## LiMg2HgIn2 [Pmma]
r²SCAN, for the best-conducting or the mean polarisation results
lowest plasmon energy for the most conductive or the average polarisation: 11.01 eV

## Th(CN$_{2}$)$_{2}$ [P4/mcc]
r2SCAN meta-GGA results
ΔH$_{f}$: -0.6 eV atom⁻¹

## příbramite (CuSbSe2) [Pnma]
r²SCAN+rVV10 results
m$_{e}$*: 0.50 m0

## YHg$_{3}$ [P6$_{3}$/mmc]
r2SCAN meta-GGA results
V/N: 23 A^3/atom
observed: volume 22.56 Å³/atom (diffraction)

## KMn$_{2}$P$_{2}$ [I4/mmm], double counting: fixed, kelvin: 600
PBEsol+DMFT at 600 K with a fixed double counting, paramagnetic results
energy gap from paramagnetic DMFT: 0.0 eV
largest persistent on-site moment along one axis in the paramagnetic DMFT solution: 2.9 μB
largest DMFT instantaneous local moment m$_{inst}$ along the spin quantisation axis: 3.23 μB

## ScRhH$_{3}$ [Imma]
r2SCAN meta-GGA results
V/N: 9 A^3/atom

## Cu$_{3}$AsS$_{4}$ [P-43m]
r2SCAN meta-GGA results
T$_{vis}$ (daylight, 200 nm thick film): 0.0 %

## K5CuSb2 [R-3m]
DFT (PBE) results
mass density: 2.82 g/cm^3
energy above the convex hull of competing phases: -1 meV/atom
energy of cohesion: 2.03 eV atom⁻¹

## MnHfO3 [R-3], double counting: following, kelvin: 600
PBEsol+DMFT at 600 K results
relative DMFT spectral weight of the magnetic ions at the poorer gap edge (taken as 0 for no gap or a gap set by a wide band): 10 %
mean long-time local moment on manganese in dynamical mean-field theory: 4.9 μB

## γ-CuTi-type ZrAg, +1.2% uniaxial strain along [110]
DFT (PBEsol) results
EPC constant λ: 0.273
electron mean free path (EMFP) at room temperature: 8.937 nm

## MnRuBr$_{5}$ [C2/m], double counting: following, kelvin: 600
PBEsol+DMFT at 600 K results
relative spectral weight of the magnetic ions at the poorer edge of that gap: 76 %

## α-boron [R-3m], -2.4% biaxial strain in the (10-10) plane
PET-OMAD-S (machine-learned potential) results
Tr(κ$_{L}$)/3 at room temperature: 124.2 W/m·K
lattice contribution to the thermal conductivity normal to the c axis at room temperature: 104.4 W/m·K
c-axis lattice thermal conductivity at room temperature: 163.8 W/m·K
κ$_{l}$,avg (300 K, no isotope scattering): 148.3 W/m·K
observed: unstrained B (phase not stated): thermal conductivity 27 W/(m K) (crystalline); unstrained B (rhombic): thermal conductivity 27.4 W/(m K) (298 K); unstrained B (β, R-3m): thermal conductivity 0.27 W/(cm K) (single crystal, 290 K, averaged over crystal directions)

## D022 NbPd$_{3}$
DFT (PBEsol) results
V/N: 15 A^3/atom
observed: volume 15.01 Å³/atom (diffraction)

## InGa$_{2}$AlO$_{6}$ [Cm], +0.8% biaxial strain in the (001) plane
DFT (PBE) results
theoretical direct gap E$_{g}$,dir: 2.361 eV

## Li$_{2}$Cu$_{4}$AlSi [P4/mmm]
r2SCAN meta-GGA results
mass density: 5.60 g/cm^3
energy above the convex hull of competing phases: 27 meV/atom
energy of cohesion: 3.59 eV atom⁻¹
D(E$_{F}$): 0.24 per eV per atom

## MgRh$_{6}$P$_{4}$ [P-6m2], wavelength: 633, thickness: 10
DFT (PBE) results
minimum principal-axis plasma energy ħω_p,min: 2.55 eV
reflectance at 633 nm: 47 %
plasmonic FOM (−Re ε/Im ε) at 633 nm: 0.00
L*: 74
CIELAB a*: 0.00
yellowness (b*): -2

## Mg$_{4}$Ag$_{4}$Bi$_{3}$Sb [P-43m]
DFT (PBEsol) results
mass density: 7.409 g/cm^3
mean nearest-neighbor separation: 2.834 angstrom
unit-cell parameter a: 6.591 angstrom
average bond length from Sb to its 4 closest atoms: 2.792 angstrom
average bond length from Bi to its 4 closest atoms: 2.875 angstrom

## Mo$_{3}$Ag [Pm-3m]
vdW-DF2 results
ΔH$_{f}$: 0.4 eV atom⁻¹

## NaBaCoH$_{6}$ [F-43m]
r2SCAN meta-GGA results
static relative permittivity: 9

## Hf$_{2}$TaC$_{2}$N [P-3m1]
DFT (PBEsol) results
frequency of the lowest Γ-point optical mode (negative values denote imaginary frequencies): 107.1 cm⁻¹
phonon-induced electrical resistivity parallel to the basal plane at room temperature: 14.97 uOhm cm
c-axis ρ$_{e}$-ph at room temperature: 23.04 uOhm cm
EPC constant λ: 0.517
electron mean free path (EMFP) at room temperature: 7.293 nm

## MnRuCo$_{2}$Pb$_{2}$ [P-3m1], +1.5% uniaxial strain along [1-100], other dimensions held
revPBE results
D(E) averaged from about 0.2 eV below to about 0.2 eV above E$_{F}$: 0.576 states/eV per atom
spin polarization near E$_{F}$: 14.32 %
largest atomic spin magnetic moment: 3.413 μB

## palladium(II) sulfate [C2/c]
r2SCAN meta-GGA results
mass density: 3.95 g/cm^3
energy above the convex hull of competing phases: 9 meV/atom
energy of cohesion: 4.13 eV atom⁻¹

## Ra$_{3}$Ba$_{2}$Zr$_{3}$O$_{11}$ [P4/mmm]
HSE06 hybrid DFT results
theoretical minimum direct energy gap: 4.66 eV

## Mg$_{2}$Mn$_{3}$Fe$_{7}$O$_{16}$ [Cm]
r²SCAN+U results
net spin moment: 0.5 Bohr magnetons per atom